breithauptite (NiSb) (P63/mmc): calculated and measured properties

### Volume
| source | value | notes |
|---|---|---|
| experiment | 17.28 Å³/atom | diffraction |
| rSCAN | 17.08 Å³/atom | calculated |
| SevenNet-l3i5 (machine-learned potential) | 17.51 Å³/atom | calculated |
| MS2 | 16.65 Å³/atom | calculated |
| PW91 | 17.59 Å³/atom | calculated |
| DFT-PBEsol | 16.83 Å³/atom | calculated |
| CHGNet 0.3.0 (machine-learned potential) | 17.59 Å³/atom | calculated |
| DFT-HSE06 | 16.9 Å³/atom | calculated |
| DFT-r2SCAN | 17.12 Å³/atom | calculated |
| DFT-PBE | 17.64 Å³/atom | calculated |
| r2SCAN+rVV10 | 16.92 Å³/atom | calculated |
| OFR2 | 16.93 Å³/atom | calculated |
| AM05 | 16.94 Å³/atom | calculated |
| DFT (LDA) | 16.56 Å³/atom | calculated |
| BEEF-vdW | 17.88 Å³/atom | calculated |

### Heat capacity at 300 K
| source | value | notes |
|---|---|---|
| experiment | 49.7 J/(mol K) | heat capacity, B8, 298 K |
| r2SCAN, quasi-harmonic to first order, at constant pressure, with the electrons' part, if any | 49.4 J/(K mol NiSb) | calculated |
| DFT-PBEsol | 49.24 J/(K mol NiSb) | calculated |
| PET-OMAD-S (machine-learned potential) | 49.14 J/(K mol NiSb) | calculated |

### Density
| source | value | notes |
|---|---|---|
| experiment | 8.639 g/cm³ | breithauptite, X-ray density |
| experiment | 8.23 g/cm³ | breithauptite, specific gravity |
| OFR2 | 8.85 g/cm³ | calculated |
| DFT-PBEsol | 8.9 g/cm³ | calculated |
| revTPSS | 8.77 g/cm³ | calculated |
| r2SCAN+rVV10 | 8.85 g/cm³ | calculated |
| DFT-r2SCAN | 8.75 g/cm³ | calculated |
| DFT-PBE | 8.498 g/cm³ | calculated |

### Lattice constant c
| source | value | notes |
|---|---|---|
| experiment | 5.155 Å | NiAs type |
| experiment | 5.12 Å | NiAs type |
| experiment | 5.148 Å | breithauptite |
| DFT-r2SCAN | 5.13 Å | calculated |
| DFT-PBEsol | 5.075 Å | calculated |
| DFT-PBE | 5.163 Å | calculated |

### Entropy at 300 K
| source | value | notes |
|---|---|---|
| experiment | 78.3 J/(mol K) | standard entropy, γ, 298 K |
| PET-OMAD-S (machine-learned potential) | 69.94 J/(K mol NiSb) | calculated |
| DFT-PBEsol | 70.4 J/(K mol NiSb) | calculated |